When tetragonal In2Al3PAs4 [I-4m2, no. 119] (at 4 GPa) is calculated with GGA-PBEsol, the volume is 23.0 Å³ per atom.
When trigonal MnFe2Co3 [P-3m1, no. 164] is calculated with r²SCAN, the volume is 11.5 Å³ per atom.
We ran r²SCAN on Zn2SnSeS3 [Cm] and found that its volume is 23.4 Å³ per atom.
We ran r²SCAN+rVV10 on triclinic C12H12N10NiO4S2 [P-1, no. 2] and found that its volume is 10.8 Å³ per atom. In experiments on it, the volume is 11.49 Å³/atom (293 K, diffraction).
When Mo3Zn3C [Fd-3m] is calculated with r²SCAN, the volume is 12.9 Å³ per atom.
When orthorhombic LaSbS2F2 [Pmn21, no. 31] (biaxially strained by +1.5% in the (001) plane) is calculated with GGA-PBEsol, the volume is 18.8 Å³ per atom.
We ran HSE06+D3 on orthorhombic CO2 [Pbcn, no. 60] and found that its volume is 15.5 Å³ per atom. When CO2 (Pa-3) is measured, the volume is 14.82 Å³/atom (150 K, diffraction).
We ran PET-OMAD-S (machine-learned potential) on cubic TiCu5 [F-43m, no. 216] (uniaxial strain ∥ [110]: +1.5%) and found that its volume is 12.4 Å³ per atom.
We ran r²SCAN+rVV10 on orthorhombic MgZn2S3 [Cmc21, no. 36] and found that its volume is 20.4 Å³ per atom.
When monoclinic Pd3Sb2Se2 [C2/m, no. 12] is calculated with r²SCAN, the volume is 21.2 Å³ per atom.
When full-Heusler Ru2TiSi is calculated with r²SCAN, the volume is 13.2 Å³ per atom.
When monoclinic BiAsSe2S [C2/m, no. 12] is calculated with MACE-MPA-0+D3(BJ) (machine-learned potential), the volume is 24.6 Å³ per atom.
When Na2ZrF6 [P21/c] is calculated with r²SCAN, the volume is 13.2 Å³ per atom. When it is measured, the volume is 13.34 Å³/atom (diffraction).
We ran r²SCAN on tetragonal Sr5Ag4Zn [P4/mmm, no. 123] and found that its volume is 29.5 Å³ per atom.
We ran r²SCAN on Ho5Ni2Sb [I4/mcm] and found that its volume is 23.6 Å³ per atom. When it is measured, the volume is 23.85 Å³/atom (diffraction).
When tetragonal AgCuTl2S4 [I-42m, no. 121] (biaxially strained by +3.6% in the (001) plane) is calculated with GGA-PBEsol, the volume is 23.6 Å³ per atom.
We ran r²SCAN+U on monoclinic Na2TlFeO4 [P2/m, no. 10] and found that its volume is 12.1 Å³ per atom.
We ran r²SCAN on zinc-blende SiGe [F-43m] (+1.2% biaxial strain in the (111) plane) and found that its volume is 21.7 Å³ per atom.
We ran HSE on rhombohedral IrPt3Rh4 [R-3m, no. 166] and found that its volume is 14.2 Å³ per atom.
When tetragonal LaIrSn3 [I4mm, no. 107] is calculated with HSE, the volume is 25.0 Å³ per atom.
When MgCu2SiSe4 [Pmn21] (+3% biaxial strain in the (010) plane) is calculated with r²SCAN, the volume is 22.7 Å³ per atom. Measurements on unstrained MgCu2SiSe4 (Pmn21) find a volume of 21.98 Å³/atom (293 K, diffraction).
When orthorhombic Si2As2O [Cmc21, no. 36] is calculated with LDA, the volume is 19.0 Å³ per atom.
We ran r²SCAN on Nb2Cr3Mn [P63/mmc] and found that its volume is 14.0 Å³ per atom.
We ran r²SCAN+rVV10 on orthorhombic Hg3BeS4 [Pmn21, no. 31] and found that its volume is 22.1 Å³ per atom.